Simulation summary

Compound	Symmetry	expt.	Functional	Result
K3EuF7	Cm	-	r²SCAN shifted to the HSE06 gap	long-wavelength refractive index 1.69; clamped-ion dielectric permittivity ε(∞) 2.87; index of refraction at 589 nm 1.51; birefringence in the long-wavelength limit 0.110; refractive-index anisotropy at 589 nm 0.698; energy at which direct absorption first reaches 1 per micrometre 1.22 eV
Cs2YScTe4	P2/m	-	r²SCAN shifted to the HSE06 gap+SOC	long-wavelength refractive index 2.55; clamped-ion dielectric permittivity ε(∞) 6.52; index of refraction at 589 nm 3.08; birefringence in the long-wavelength limit 0.149; refractive-index anisotropy at 589 nm 0.477; energy at which direct absorption first reaches 1 per micrometre 2.09 eV
Li3IBr2	Imm2	-	r²SCAN+rVV10 shifted to the HSE06 gap	long-wavelength refractive index 1.73; clamped-ion dielectric permittivity ε(∞) 2.99; index of refraction at 589 nm 1.76; birefringence in the long-wavelength limit 0.001; refractive-index anisotropy at 589 nm 0.001; constringence 34
Ga2Te2S	Cc	-	r²SCAN+rVV10 shifted to the HSE06 gap	long-wavelength refractive index 2.77; clamped-ion dielectric permittivity ε(∞) 7.65; index of refraction at 589 nm 3.07; birefringence in the long-wavelength limit 0.078; refractive-index anisotropy at 589 nm 0.141; energy at which direct absorption first reaches 1 per micrometre 2.55 eV
low-temperature rhombohedral GaMo4S8	-	-	r²SCAN shifted to the HSE06 gap	long-wavelength refractive index 3.34; clamped-ion dielectric permittivity ε(∞) 11.2; index of refraction at 589 nm 3.61; birefringence in the long-wavelength limit 0.002; refractive-index anisotropy at 589 nm 0.013; energy at which direct absorption first reaches 1 per micrometre 1.10 eV
K3LiZn2F8	P-3m1	-	r²SCAN shifted to the HSE06 gap	long-wavelength refractive index 1.41; clamped-ion dielectric permittivity ε(∞) 2.00; index of refraction at 589 nm 1.42; birefringence in the long-wavelength limit 0.020; refractive-index anisotropy at 589 nm 0.021; constringence 93
CsPuHBr6	P1	-	r²SCAN+rVV10 shifted to the HSE06 gap	long-wavelength refractive index 1.86; clamped-ion dielectric permittivity ε(∞) 3.46; index of refraction at 589 nm 2.11; birefringence in the long-wavelength limit 0.143; refractive-index anisotropy at 589 nm 0.348; energy at which direct absorption first reaches 1 per micrometre 2.10 eV
HgZnCr2O8	P-3m1	-	r²SCAN shifted to the HSE06 gap	long-wavelength refractive index 2.23; clamped-ion dielectric permittivity ε(∞) 4.98; index of refraction at 589 nm 2.36; birefringence in the long-wavelength limit 0.043; refractive-index anisotropy at 589 nm 0.092; constringence 12
Tl2HgSiF6	C2/m	-	r²SCAN shifted to the HSE06 gap+SOC	long-wavelength refractive index 1.91; clamped-ion dielectric permittivity ε(∞) 3.65; index of refraction at 589 nm 2.00; birefringence in the long-wavelength limit 0.159; refractive-index anisotropy at 589 nm 0.221; constringence 14
AgInS2	R-3m	AgInS2 (chalcopyrite, I-42d): refractive index = 2.5	r²SCAN shifted to the HSE06 gap	long-wavelength refractive index 2.95; clamped-ion dielectric permittivity ε(∞) 8.70; index of refraction at 589 nm 3.12; birefringence in the long-wavelength limit 0.034; refractive-index anisotropy at 589 nm 0.027; energy at which direct absorption first reaches 1 per micrometre 0.96 eV
tetragonal BaWO4	-	refractive index = 1.84	r²SCAN shifted to the HSE06 gap	long-wavelength refractive index 1.88; clamped-ion dielectric permittivity ε(∞) 3.52; index of refraction at 589 nm 1.91; birefringence in the long-wavelength limit 0.021; refractive-index anisotropy at 589 nm 0.022; constringence 42
AgPO2F2	C2/c	-	r²SCAN shifted to the HSE06 gap	long-wavelength refractive index 1.54; clamped-ion dielectric permittivity ε(∞) 2.37; index of refraction at 589 nm 1.55; birefringence in the long-wavelength limit 0.023; refractive-index anisotropy at 589 nm 0.026; constringence 55
KNiVO4·H2O	Pmn21	-	r²SCAN+U shifted to the HSE06 gap	long-wavelength refractive index 1.87; clamped-ion dielectric permittivity ε(∞) 3.49; index of refraction at 589 nm 1.91; birefringence in the long-wavelength limit 0.059; refractive-index anisotropy at 589 nm 0.064; constringence 28
Ca2SiO4	C2	Ca2SiO4 (larnite): refractive index = 1.715 (at 589 nm, single tabulated value); Ca2SiO4 (larnite, P21/c): size of the birefringence = 0.023 (at 589 nm)	r²SCAN shifted to the HSE06 gap	long-wavelength refractive index 1.71; clamped-ion dielectric permittivity ε(∞) 2.92; index of refraction at 589 nm 1.73; birefringence in the long-wavelength limit 0.021; refractive-index anisotropy at 589 nm 0.022; constringence 56
P	P-3m1	P (black phosphorus, Cmce): size of the birefringence = 0.245 (at 520 nm); P (white, I-43m): refractive index = 2.093 (at 657 nm)	r²SCAN+rVV10 shifted to the HSE06 gap	long-wavelength refractive index 2.98; clamped-ion dielectric permittivity ε(∞) 8.88; index of refraction at 589 nm 3.30; birefringence in the long-wavelength limit 0.660; refractive-index anisotropy at 589 nm 0.792; energy at which direct absorption first reaches 1 per micrometre 2.46 eV
YScSe3	C2	-	r²SCAN+rVV10 shifted to the HSE06 gap	long-wavelength refractive index 2.71; clamped-ion dielectric permittivity ε(∞) 7.36; index of refraction at 589 nm 3.09; birefringence in the long-wavelength limit 0.018; refractive-index anisotropy at 589 nm 0.115; energy at which direct absorption first reaches 1 per micrometre 2.41 eV